formula, symmetry, system, method, remark, result, observed
cobalt tin fluoride (CoSn3F3), "Im-3, #204", element: Sn, "r²SCAN+rVV10, harmonic", -, ratio of the lowest phonon gap's upper edge to its lower (1 if there is no gap) by r2SCAN 1.02; zero-point energy by r2SCAN 32.8 meV per atom; vibrational entropy at 298 K by r2SCAN 233.1 J/(mol K); mean frequency of Sn's vibrations by r2SCAN 136 cm⁻¹; mean force constant of Sn by r2SCAN 161 N/m; root-mean-square displacement of Sn along one axis at 0 K by r2SCAN 0.0367 Å, -
Ir-Ag-Ni compound IrAg2Ni, "I4/mmm, #139", on the lattice of IrCo2Ni, PBEsol+DMFT, -, electronic heat capacity coefficient γ 14.424 mJ/(mol K²), -
Ir2Co, I4/mmm, "(101) surface, 10.3 Å film", PBEsol+DMFT, -, electronic heat capacity coefficient γ 21.216 mJ/(mol K²), -
zirconium molybdenum silicide (ZrMoSi), "Pnma, #62", "(001)-oriented surface, 4.1 Å film", PBEsol+DMFT, -, electronic heat capacity coefficient γ 8.814 mJ/(mol K²), -
amorphous Pb45Nb27Zr20Bi8 oxide, -, -, r²SCAN+rVV10, a learned potential made the glass; the cells have voids, vibrational entropy at 300 K 3.14 k_B per atom; zero-point energy 57.2 meV/atom, -
titanium vanadium oxide (TiVO3), "R-3, #148", -, "r²SCAN, quasi-harmonic to first order, at constant pressure, with the electrons' part, if any", -, heat capacity at constant pressure at 300 K by r2SCAN 95.5 J/(mol K), -
Zr-W-Cr compound Zr2WCr3, "R-3m, #166", -, PBEsol+DMFT, -, electronic heat capacity coefficient γ 9.732 mJ/(mol K²), -
potassium bismuth ruthenium oxide (K2BiRuO6), "Fm-3m, #225", -, PBEsol+DMFT, -, electronic heat capacity coefficient γ 62.45 mJ/(mol K²), -
calcium lanthanum nickel silicide (CaLaNi4Si2), "P-6m2, #187", -, DFT-r2SCAN, -, energy above hull 10 meV/atom; cohesive energy 4.84 eV/atom; states at Fermi level 0.54 per eV per atom; unenhanced Sommerfeld coefficient 10.24 mJ/(mol K²); density 5.71 g/cm³, -
silver gallium aluminum oxide (Ag2GaAlO4), "I-4, #82", -, DFT-r2SCAN, -, vibrational entropy (50 K) 33.6 J/(mol K); vibrational entropy (100 K) 78.4 J/(mol K); vibrational entropy (200 K) 151.2 J/(mol K); vibrational entropy (298 K) 208.0 J/(mol K); vibrational entropy (600 K) 328.0 J/(mol K); vibrational entropy (1000 K) 424.8 J/(mol K), -
BaSeF, "C2/m, #12", -, r²SCAN+rVV10, -, isochoric heat capacity (50 K) 28.5 J/(mol K); isochoric heat capacity (100 K) 51.6 J/(mol K); isochoric heat capacity (200 K) 66.9 J/(mol K); isochoric heat capacity (298 K) 71.1 J/(mol K); isochoric heat capacity (600 K) 73.8 J/(mol K); isochoric heat capacity (1000 K) 74.4 J/(mol K), -
hexagonal CdS, -, -, "r²SCAN, harmonic", -, ratio of the lowest phonon gap's upper edge to its lower (1 if there is no gap) by r2SCAN 1.58; zero-point energy by r2SCAN 32.1 meV per atom; vibrational entropy at 298 K by r2SCAN 72.8 J/(mol K), standard entropy = 17 cal/(mol K) (298.16 K)
La5Sn3P, P63/mcm, -, DFT-r2SCAN, -, energy above hull 5 meV/atom; cohesive energy 4.77 eV/atom; states at Fermi level 0.14 per eV per atom; unenhanced Sommerfeld coefficient 2.88 mJ/(mol K²); density 6.17 g/cm³; formation energy with spin-orbit coupling -1.128 eV/atom, -
hafnium iridium silicide (Hf4IrSi), "P4/mcc, #124", -, DFT-r2SCAN, -, energy above hull 94 meV/atom; cohesive energy 6.91 eV/atom; states at Fermi level 1.09 per eV per atom; unenhanced Sommerfeld coefficient 15.48 mJ/(mol K²); density 13.46 g/cm³; formation energy with spin-orbit coupling -0.718 eV/atom, -
gadolinium magnesium oxide (Gd2MgO4), "Pnma, #62", -, "harmonic phonons (r²SCAN, with PBEsol's Born charges)", -, ratio of the lowest phonon gap's upper edge to its lower (1 if there is no gap) by r2SCAN 1.02; zero-point energy by r2SCAN 56.4 meV per atom; vibrational entropy at 298 K by r2SCAN 155.4 J/(mol K); harmonic heat capacity at 298 K by r2SCAN 142.8 J/(mol K), -
Ca5Ag2Zn, I4/mcm, -, DFT-r2SCAN, -, energy above hull 0.0 meV/atom; cohesive energy 2.44 eV/atom; states at Fermi level 0.67 per eV per atom; unenhanced Sommerfeld coefficient 12.72 mJ/(mol K²); density 3.38 g/cm³, -
PtCuAg, I4mm, -, DFT-r2SCAN, -, energy above hull 74 meV/atom; cohesive energy 4.20 eV/atom; states at Fermi level 0.35 per eV per atom; unenhanced Sommerfeld coefficient 2.49 mJ/(mol K²); density 13.88 g/cm³; formation energy with spin-orbit coupling -0.035 eV/atom, -
K3Ce2ThSe6, C2/m, -, r²SCAN+rVV10, -, energy above hull 18 meV/atom; cohesive energy 4.78 eV/atom; states at Fermi level 0.68 per eV per atom; unenhanced Sommerfeld coefficient 19.2 mJ/(mol K²); density 4.96 g/cm³; formation energy with spin-orbit coupling -1.943 eV/atom, -
MnRhAsO, "P4/nmm, #129", -, r²SCAN+rVV10, -, energy above hull 125 meV/atom; cohesive energy 4.91 eV/atom; states at Fermi level 0.24 per eV per atom; unenhanced Sommerfeld coefficient 2.24 mJ/(mol K²); density 6.02 g/cm³, -
Ta-Ir-Co compound TaIrCo4, "F-43m, #216", -0.75% biaxial strain in the (001) plane, PBEsol+DMFT, -, electronic heat capacity coefficient γ 73.38 mJ/(mol K²), -
lanthanum cobalt arsenide (La2Co12As7), "P-6, #174", -, DFT-r2SCAN, -, energy above hull 97 meV/atom; cohesive energy 4.38 eV/atom; states at Fermi level 0.44 per eV per atom; unenhanced Sommerfeld coefficient 22.1 mJ/(mol K²); density 8.51 g/cm³, -
Co-Ni-Ag-Al compound CoNiAgAl3, "P4mm, #99", -, PBEsol+DMFT, -, electronic heat capacity coefficient γ 12.192 mJ/(mol K²), -
calcium lanthanum arsenide (CaLa3As4), "Pm-3m, #221", -, r²SCAN+rVV10, -, energy above hull 88 meV/atom; cohesive energy 5.00 eV/atom; states at Fermi level 0.65 per eV per atom; unenhanced Sommerfeld coefficient 12.24 mJ/(mol K²); density 5.44 g/cm³, -
nickel tin silicide (Ni9SnSi2), "P4/mmm, #123", -, DFT-r2SCAN, -, energy above hull 16 meV/atom; cohesive energy 4.86 eV/atom; states at Fermi level 0.42 per eV per atom; unenhanced Sommerfeld coefficient 11.8 mJ/(mol K²); density 8.75 g/cm³; formation energy with spin-orbit coupling -0.320 eV/atom, -
SnSb2Te4, "R-3m, #166", -, r²SCAN+rVV10, -, vibrational entropy (50 K) 72.1 J/(mol K); vibrational entropy (100 K) 164.5 J/(mol K); vibrational entropy (200 K) 277.2 J/(mol K); vibrational entropy (298 K) 345.1 J/(mol K); vibrational entropy (600 K) 466.2 J/(mol K); vibrational entropy (1000 K) 555.1 J/(mol K), "standard entropy = 361.6 J/(mol K) (powder, 298 K, EMF of concentration cells)"
SrZnSn, P63/mmc, -, DFT-r2SCAN, -, vibrational entropy (50 K) 20.4 J/(mol K); vibrational entropy (100 K) 54.6 J/(mol K); vibrational entropy (200 K) 100.5 J/(mol K); vibrational entropy (298 K) 129.3 J/(mol K); vibrational entropy (600 K) 180.6 J/(mol K); vibrational entropy (1000 K) 218.7 J/(mol K), -
Cr-Co-Ni compound Cr6CoNi, "P-6m2, #187", -, PBEsol+DMFT, -, electronic heat capacity coefficient γ 35.040 mJ/(mol K²), -
yttrium chromium oxide (Y2Cr2O7), "I41/a, #88", -, r²SCAN+U, -, vibrational entropy (50 K) 14 J/(mol K); vibrational entropy (100 K) 51 J/(mol K); vibrational entropy (200 K) 134 J/(mol K); vibrational entropy (298 K) 209 J/(mol K); vibrational entropy (600 K) 374 J/(mol K); vibrational entropy (1000 K) 507 J/(mol K), -
pyrochlore Y2Mo2O7, -, +2% biaxial strain in the (001) plane, PBEsol+DMFT, -, electronic heat capacity coefficient γ 114.3 mJ/(mol K²), -
Mg-Y-Ag compound Mg2YAg, "F-43m, #216", -, DFT-PBEsol, -, lowest optical phonon at the zone centre (negative if imaginary) 104.5 cm⁻¹; mean linear thermal expansion coefficient at 300 K 18.65 10⁻⁶/K; mean Grüneisen parameter at 300 K 1.709; heat capacity at constant pressure at 300 K 98.80 J/(mol K); entropy at 298.15 K 149.48 J/(mol K), -
cobalt nitride (CoN), "Fm-3m, #225", -, PBEsol+DMFT, -, electronic heat capacity coefficient γ 9.004 mJ/(mol K²), -
Ta-Ni-Au compound TaNi2Au, "Fmmm, #69", -, PBEsol+DMFT, -, electronic heat capacity coefficient γ 14.316 mJ/(mol K²), -